Computed values

(H3O)LiSO4 in Pna21, electron transport by r2SCAN with spin–orbit coupling -> peak thermoelectric power factor per relaxation time at 600 K 8.9 ×10¹⁰ W/(m K² s), peak thermoelectric power factor per relaxation time at 900 K 16 ×10¹⁰ W/(m K² s)
RhIrB in P21/m by DFT (r2SCAN) -> elastic tensor component C11 495 GPa, elastic tensor component C12 209 GPa, elastic tensor component C13 161 GPa, elastic tensor component C22 451 GPa, elastic tensor component C23 166 GPa, elastic tensor component C33 478 GPa
yttrium palladium selenide Y2PdSe in Cmcm by DFT (r2SCAN) -> occupation n_4d per Y atom 2.0, centre of gravity of the occupied Y 4d states with respect to the Fermi energy -2.76 eV, occupation n_4d per Pd atom 9.3, centre of gravity of the occupied Pd 4d states with respect to the Fermi energy -3.39 eV, occupation n_4p per Se atom 4.6, centre of gravity of the occupied Se 4p states with respect to the Fermi energy -4.87 eV
FePO4 in Cmcm by r2SCAN+U -> B0 111 GPa [experiment: bulk modulus 104 GPa (high-pressure neutron powder diffraction)]
scandium hafnium aluminum nitride Sc2HfAlN in P4/mmm by DFT (r2SCAN) -> unscreened Drude plasma energy 3.99 eV, minimum unscreened plasma energy over polarizations 3.92 eV, solar absorptance αs (opaque) 51 %, daylight transmittance of a 10 nm film 16 %, width of the energy range where the principal components of Re ε differ in sign 0.00 eV
α-Al2O3 in R-3c, Be on Al's site by hybrid DFT (HSE06) (remark: another spin is within 0.1 eV) -> M_tot (q = +2) 3 Bohr magnetons
La6Zn5Al intermetallic in Cmmm by DFT (r2SCAN) -> Im ε_inter at ħω = 0.5 eV 32, Im ε_inter at ħω = 0.75 eV 23, Im ε_inter at ħω = 1 eV 32, Im ε_inter at ħω = 1.25 eV 38, Im ε_inter at ħω = 1.5 eV 31, Im ε_inter at ħω = 2 eV 21
bismuth diselenide (BiSe2) in C2/m by r2SCAN+rVV10 and r2SCAN -> hole Fröhlich coupling constant 0.721, h⁺ polaron binding energy 11 meV, hole effective mass including the polaron correction 0.29 m_0, average energy of the polar longitudinal-optic modes 16 meV
lanthanum tantalate (LaTaO4) in Cmc21, (1 0 0) facet, LaTaO4 termination above LaTaO4 by DFT (r2SCAN) -> surface energy 1.2 J m-2
La5YMg6 intermetallic in Cmmm by DFT (r2SCAN) -> elastic tensor component C11 74.8 GPa, elastic tensor component C12 2.2 GPa, elastic tensor component C13 29.5 GPa, elastic tensor component C22 72.7 GPa, elastic tensor component C23 29.9 GPa, elastic tensor component C33 46.3 GPa
Ag (110) [Fm-3m] deposited on LiTa3O8 (110) [C2/c] by r2SCAN+rVV10 -> d_min (film–substrate) 2.33 Å, interface dipole Δ -1.19 eV
GaBP2 in R3m, +1% biaxial strain parallel to (0001) by evGW@r2SCAN -> calculated minimum vertical band gap 2.168 eV